Computed values

ordered Na0.25Li0.75Br (Pm-3m) by DFT (PBE) → atomic volume 22.8 Å³/atom
Sr2SO (P4/mmm) by DFT (PBE) → atomic volume 23.4 Å³/atom
La2PoO2 (I4/mmm) by r2SCAN meta-GGA → atomic volume 23.1 Å³/atom
La8Ge3I8 (P-3m1) by r2SCAN meta-GGA → atomic volume 40.4 Å³/atom
NbOCl2 (C2) by DFT (PBE) → atomic volume 24.3 Å³/atom
cesium holmium sulfide CsHoS2 (P63/mmc) by r2SCAN+rVV10 → atomic volume 28.1 Å³/atom
radium barium oxide RaBaO2 (R-3m) by r2SCAN meta-GGA → atomic volume 22.4 Å³/atom
Ge2Si (I41/amd) by optB86b-vdW → atomic volume 22.5 Å³/atom
glaserite-type rubidium lutetium double phosphate by HSE06 hybrid DFT → atomic volume 16.2 Å³/atom
cesium sodium thorium fluoride CsNaThF6 (F-43m) by HSE06 hybrid DFT → atomic volume 21.7 Å³/atom
Ni3Si (Pm-3m), +0.8% uniaxial strain along [111] by GFN1-xTB (tight binding) → atomic volume 12.7 Å³/atom
Cs2SnICl3 (Cmc21) by r2SCAN+rVV10 → atomic volume 39.7 Å³/atom
rubidium iron oxide Rb3FeO4 (Fmm2) by r2SCAN+U → atomic volume 19.6 Å³/atom
CuAu-ordered Ga0.5Al0.5As (P-4m2), -1.2% biaxial strain parallel to (110) by RPBE → atomic volume 24.3 Å³/atom
ordered Ge0.25Si0.75 (R3m) by PET-OMAD-S (machine-learned potential) → atomic volume 20.6 Å³/atom
B2 ScRu by PBE+SOC → atomic volume 16.6 Å³/atom; vs experimental value: volume = 16.43 Å³/atom (diffraction)
CsNa2Li2Cl5 (Amm2) by r2SCAN meta-GGA → atomic volume 25.9 Å³/atom
intermetallic Re3Ir4Cu (P-6m2) by r2SCAN meta-GGA → atomic volume 14.1 Å³/atom
Ba3BiO3I3 (P21/m) by r2SCAN+rVV10 → atomic volume 31.1 Å³/atom
Cs2MgI3Br (Immm) by r2SCAN meta-GGA → atomic volume 43.7 Å³/atom
tantalum diantimonide (C2/m) by DFT-LDA → atomic volume 21.7 Å³/atom
B1 magnesium oxide by r2SCAN+D4 → atomic volume 9.2 Å³/atom; vs experimental value: volume = 9.28 Å³/atom (77 K, diffraction)
Sr2As2O3Se2 (C2) by r2SCAN meta-GGA → atomic volume 22.2 Å³/atom
ZB gallium arsenide, under 2 GPa pressure by DFT-LDA → atomic volume 21.8 Å³/atom; vs experimental value: GaAs (F-43m) at ambient pressure: volume = 22.59 Å³/atom (diffraction)